Computed values

[r2SCAN+U] BaCoF₄ in I4₁/a: formation energy = -3.23 eV/atom
[r2SCAN+rVV10] EuSn₃I₈ in R3̄m: density = 5.10 g/cm³, energy above competing phases = 5 meV/atom, cohesive energy = 2.89 eV/atom
[HSEsol] HfIBr₂ in Pm: formation energy = -1.33 eV/atom
[r2SCAN] La₂RhSi in Amm2: density = 6.76 g/cm³, cohesive energy = 5.29 eV/atom, states at Fermi level = 1.00 per eV per atom
[r2SCAN, with faces that PET-OMat relaxed and DFT didn't] SrUN₂ in R3̄m: formation energy of a 5 nm particle, from slabs that a learned potential alone relaxed = -1.325 eV per atom
[PBEsol] VNbCN in R3m: formation energy = -0.87 eV/atom
[PET-OMat-S (machine-learned potential)] SnTe, sheet: lowest optical phonon at the zone centre (negative if imaginary) = 12.37 cm⁻¹
[r2SCAN] Re₃BeAlSi₄ in Cm: net magnetic moment = 0.00 μB/atom
[PBEsol] ScVIr₅P₂ in P4/mmm: formation energy = -0.74 eV/atom
[r2SCAN] NaBiO₂ in C2/c: static dielectric constant = 17.8
[phonons alone in PBEsol, at 300 K] MoPt in Pmma: mean free path of electrons at 300 K = 5.6 nm
[PET-OMAD-S (machine-learned potential)] Li₂CuAs in P6₃/mmc: lowest optical phonon at the zone centre (negative if imaginary) = -76.90 cm⁻¹
[PBEsol] AlTaCN in P3m1: elastic constant C13 = 130.3 GPa, elastic constant C33 = 350.8 GPa, elastic constant C44 = 53.01 GPa, Drude plasma energy (mean over directions) = 2.915 eV, Drude plasma energy (in the basal plane) = 3.182 eV, Drude plasma energy (along c) = 2.292 eV
[r2SCANh] Ba₂SrMoO₆ in P2₁/c: net magnetic moment = 0.00 μB/atom
[LDA] CuZnS₂ in P4̄m2: density of states within about 0.4 eV of the Fermi level = 0.548 states/eV per atom
[r2SCAN] Ra₃BaSi₂O₄ in Pmn2₁: net magnetic moment = 0.00 μB/atom
[PBEsol] c-BN, -1% biaxial strain in the (110) plane: density = 3.573 g/cm³, mean distance to the nearest neighbour = 1.548 Å, shortest distance from B to its first shell of neighbours = 1.548 Å, longest distance from B to its first shell of neighbours = 1.559 Å, strain normal to the (110) plane = 0.237 %; vs measured: unstrained BN (c-BN, diamond-like, F-43m): density 3.43 g/cm³
[r2SCAN] BaNiC₂ in P4/nmm: formation energy = -0.13 eV/atom
[r2SCAN] Ag₃VO₄ in C2/c: formation energy = -1.26 eV/atom
[PBE] Li6NH3 in C2/c: bulk modulus = 20 GPa
[G0W0 with the Bethe-Salpeter equation (from r2SCAN)] ordered RbAcSe₀.₅S₁.₅ in P3m1 (remark: estimated for the indirect exciton, with the direct one at 3.96 eV): calculated optical gap by G0W0 and the Bethe-Salpeter equation = 3.77 eV
[r2SCAN+U] Mn₂TeO₆ in P312: density = 5.47 g/cm³; vs measured: Mn2TeO6 (trirutile, P42/mnm): density 5.69 g/cm³ (powder, 293 K, pycnometry)
[PBE] ErPtIn in P6̄2m: volume = 21.6 Å³/atom; vs measured: volume 20.89 Å³/atom (diffraction)
[SevenNet-l3i5 (machine-learned potential)] HfZrCO in P3m1 (remark: without LO-TO splitting): highest zone-center phonon frequency = 651 cm-1